Computed values

According to DFT (r2SCAN), a (0 0 1)-oriented surface of Ba-Sr-Au compound Ba5SrAu5 (C2/m) (BaAu termination above Au) has a WF of 2.35 eV.
At the DFT (r2SCAN) level, Ti5N3H2 (R-3m) shows a L* of 82, a CIE a* of 0.00, a b* (CIELAB color) of 2 and a chroma in the CIE L*a*b* colour space of 2.
At the DFT (r2SCAN) level, the (211) surface of PbNiO3 (Fd-3m) shows a surface energy γ of 0.02 J/m2.
At the HSE06+BSE level, BaTiAs2O8 (P-3) shows a binding energy of the lowest zero-momentum exciton of 1.038 eV, an EX (lowest bright state) of 3.602 eV, a strong optical absorption onset E_onset at 10 μm⁻¹ of 3.770 eV, a 589 nm reflectivity of 11.84 % and a 589 nm refractive index of 2.049.
At the DFT-PBEsol level, NaMnSb (sodium manganese antimonide) (P4/nmm) (-1% uniaxial strain along [100]) shows a net magnetization of 0.00 Bohr magnetons per atom.
At the r2SCAN+U level, MnB2O4 (P21/c) shows a Pugh's ratio B/G of 1.72, a vl of 8.84 km s⁻¹, a sound velocity vT (shear mode) of 5.06 km s⁻¹, an average speed of sound of 5.62 km s⁻¹, a ΘD of 825 K and a κph,min of 2.6 W/m-K.
At the r2SCAN with spin–orbit coupling level, Rb3Ca2H7 (I4/mmm) shows a valence-band spin splitting of 0.00 meV, a linear-in-k valence-band spin-splitting parameter of 0.00 eV Å, a conduction-band spin splitting Δc of 0.00 meV and a spin-splitting coefficient α for conduction electrons of 0.00 eV Å.
At the revPBE level, δ-vanadium(III) nitride shows an elastic stiffness c33 of 525 GPa, an elastic stiffness c44 of 123 GPa and an elastic stiffness c66 of 123 GPa. When VN (Fm-3m) is measured, the C44 is 133 GPa (film, line-focus acoustic microscopy).